1. FeCo3N (space group Pm-3m): rMGGAC (remark: doubtful) mean density of states in a window of roughly ±0.2 eV centred on EF 1.371 states/eV per atom, spin polarization P close to the Fermi level -5.02 %, maximum site-projected spin moment 3.161 Bohr magnetons
2. monoclinic CrSb2S4Br (space group C2/m, No. 12): r2SCAN+rVV10 E_exf 31.2 meV Å⁻², exfoliation energy 162 meV atom⁻¹, ionization potential (IP) of the isolated layer 5.80 eV
3. orthorhombic RuNb3 (space group Cmcm, No. 63), (001) face, 9.0 Å film: r²SCAN nearest-neighbor distance averaged over all atoms 2.700 angstrom, z_max − z_min of the slab's atomic positions 6.838 angstrom, minimum nearest-neighbour distance 2.617 angstrom
4. hexagonal Rb3Ta3O12B2 (space group P-62m, No. 189): r²SCAN Ta NQCC (absolute value) 870 MHz, Ta NQR frequency ν_NQR (highest line) 186 MHz, electric field gradient Vzz at B 2.36 ×10²¹ V/m², EFG asymmetry parameter η at the B site 0.00, B NQCC (absolute value) 2.32 MHz, B NQR frequency ν_NQR (highest line) 1.16 MHz
5. BiGaSeO6 (space group P312): PET-OMat-S (machine-learned potential) wavenumber of the lowest-lying optical phonon at the Brillouin zone centre (negative if imaginary) 99.15 cm⁻¹
6. monoclinic Rh2RuLa8 (space group C2/m, No. 12): r²SCAN number of 4d electrons per rhodium atom in filled states 8.3, rhodium 4d band centre (filled states only, Fermi level at zero) -2.86 eV
7. orthorhombic Al2Ba5As6 (space group Pbam, No. 55): r2SCAN+rVV10 hull distance 66 meV atom⁻¹, cohesive energy of the solid 4.01 eV atom⁻¹, crystallographic density Dx 4.95 g/cc
8. monoclinic Pt2Ni2Zr2HfAs4 (space group Pm, No. 6): r²SCAN D(EF) with spin-orbit interaction 0.27 per eV per atom
9. triclinic Mo4Co5Na2O16Cl4 (space group P-1, No. 2): r2SCAN+U hole effective mass along a direction 3° from [1−10] 3.2 m0, hole effective mass along a direction 25° from [110] 3.5 m0, effective mass of holes at 5° to the c-axis 5.5 m0
10. orthorhombic ordered Ba0.5Sr0.5SnS3 (space group Amm2, No. 38): PBEsol wavenumber of the lowest-lying optical phonon at the Brillouin zone centre (negative if imaginary) 33.16 cm⁻¹
11. SbRuO3 (space group R3c), on the lattice of SbCrO3: PBEsol+DMFT maximum dynamically screened moment of a d shell in the paramagnetic state 0.342 Bohr magnetons, largest instantaneous d-shell magnetic moment 1.325 Bohr magnetons, quasiparticle mass enhancement 1.481
12. orthorhombic EuLa2B2N4 (space group Immm, No. 71): r²SCAN net spin moment 0.73 μB per atom
13. Ba(N3)2 (space group P21/m): r²SCAN G-modulus 12.4 GPa, Young's modulus 33.7 GPa, Poisson's ratio 0.36, crystallographic density Dx 3.23 g/cc, hydrostatic bulk modulus 38.6 GPa, universal anisotropy factor AU 1.5 [experiment: density 3.22 g/cm³, bulk modulus 42 GPa]
14. rhombohedral Mg2TeI2 (space group R-3m, No. 166): r2SCAN+rVV10 hole effective mass in the ab plane 0.70 m0
15. monoclinic SnN2Se2 (space group C2/m, No. 12): r2SCAN+rVV10 hull distance 16 meV atom⁻¹, cohesive energy of the solid 3.96 eV atom⁻¹, crystallographic density Dx 4.10 g/cc, ΔHf (incl. SOC) -0.266 eV atom⁻¹
16. hexagonal AcNaSbH (space group P-6m2, No. 187), +2% uniaxial strain along [0001], other dimensions held: r²SCAN calculated bandgap 1.30 eV
17. tetragonal Pt8Ti (space group I4/mmm, No. 139), (110) face, top layer 3 Pt, then TiPt2: r²SCAN isotropic part of the surface stress tensor (positive for tension) 2.2 N/m
18. orthorhombic PrSiP3 (space group Pna21, No. 33): r²SCAN average Bader volume per Pr atom 20.3 Å^3, average Bader volume per Si atom 8.2 Å^3, average Bader volume per P atom 26.5 Å^3
19. chalcopyrite AgInSe2 (space group I-42d), Ag vacancy: r2SCAN+rVV10 with HSE06 band edges E(0/-) - E_VBM 0.05 eV, E_CBM - E(0/-) 0.88 eV
20. Na(110) grown on AuZn(110): r2SCAN+rVV10 work per unit area to separate the interface into two free surfaces 1.30 J/m², minimum atom–atom distance between film and substrate 2.82 angstrom, contact potential -1.97 eV
21. monoclinic LaYO2CN2 (space group P21/m, No. 11), pH: 7: a Pourbaix diagram (r2SCAN+rVV10, with tabulated energies of ions and oxides) Pourbaix decomposition energy at pH 7 and 1.23 V 1.52 eV atom⁻¹, dissolved plus gaseous atom fraction on an O- and H-free basis (pH = 7, E = 1.23 V) 50 %, volume ratio of oxygen-containing solid products to the parent phase at pH 7 and 1.23 V 1.0
22. triclinic C2H8Cl2N4O2Zn (space group P-1, No. 2): r2SCAN+rVV10 effective mass of holes at 16° to the c-axis 3.8 m0, hole effective mass along a direction 20° from [110] 11 m0, effective mass of holes at 25° to the ac-plane normal 24 m0
23. orthorhombic Al2In3B3P8 (space group P222, No. 16), +2% biaxial strain in the (010) plane: r²SCAN orientationally averaged effective hole mass (harmonic average) 0.265 m0, energy relative to the unstrained structure 7.320 meV atom⁻¹, mean in-plane normal stress in the tension-positive convention 3.127 GPa
24. monoclinic Cd5B3O9F (space group Cm, No. 8), CB electrons: r2SCAN + spin-orbit coupling thermopower at 900 K for a doping level of 1e+18 cm⁻³ -516 μV K⁻¹, thermopower at 900 K for a doping level of 1e+19 cm⁻³ -320 μV K⁻¹, thermopower at 900 K for a doping level of 1e+20 cm⁻³ -141 μV K⁻¹